First-principles data

AgAl5S8 in #216
functional: r²SCAN + spin-orbit coupling
valence spin splitting: 14 meV
conduction spin splitting: 0.00 meV

Cs2LiScI6 in #164
functional: r²SCAN+rVV10 and r²SCAN
strongest infrared line: 234 cm-1
strongest infrared line's intensity: 757 km/mol
total infrared intensity: 1645 km/mol
highest polar longitudinal frequency: 306 cm-1

FeTi2SbO8 in C2/m
functional: r²SCAN+U
largest atomic moment: 4.03 μB
magnetisation: 0.00 T
lead of parallel spins over the best other order: -6 meV per magnetic atom

chernovite-(Y) (yttrium orthoarsenate), F_{O} center
functional: r²SCAN with HSE06 band edges
remark: further charges may be stable
emission width at 300 K (hole capture at charge -1): 0.73 eV

CeSn3 in Pm-3m
functional: HSE06, corrected for spin-orbit coupling
formation energy: -0.59 eV per atom
expt.: formation enthalpy = -234 kJ/mol (by direct calorimetry)

LiCa3OsO6 in #167
functional: GGA-PBEsol
formation energy: -2.36 eV per atom

V2WB6 in #166
functional: rSCAN
formation energy: -0.56 eV per atom

Li6SnI8 in #225
functional: r²SCAN+rVV10
electron effective mass: 0.43 electron masses

dicopper oxide (Cu2O) in #224, As_{O} center
functional: r²SCAN, against HSE06's band edges
defect's acceptor level, above the valence-band top: 1.39 eV
defect's deepest level, from the nearer band edge: 0.82 eV

α-LAH, holes
functional: HSE06 + spin-orbit coupling
Seebeck coefficient at 300 K (doping 1e+18 per cm³): 564 μV/K
Seebeck coefficient at 300 K (doping 1e+19 per cm³): 367 μV/K
Seebeck coefficient at 300 K (doping 1e+20 per cm³): 180 μV/K
Seebeck coefficient at 300 K (doping 1e+21 per cm³): 49 μV/K

CaNi3Sn4O12 in #204
functional: PBE+U
magnetic moment: 0.30 μB per atom

CaCu2Zn in #194
functional: r²SCAN
elastic constant (C11): 136 GPa
elastic constant (C12): 66.7 GPa
elastic constant (C13): 21.3 GPa
elastic constant (C33): 77.4 GPa
elastic constant (C44): 15.8 GPa